BaRh2IrGa4 (space group R-3m) was studied in r2SCAN meta-GGA, where its colour parameter L* equals 75, its redness (a*) equals -5, its b* coordinate in CIELAB colour space equals 8 and its C* (CIELAB color) equals 9.

In the lab, Ag3SbS3 (R3c) shows a formation enthalpy of -141 kJ/mol (powder, 298 K, EMF with solid electrolyte). Ag3SbS3 (space group P21/c) was studied in r2SCAN meta-GGA, where its E_f equals -0.22 eV atom⁻¹.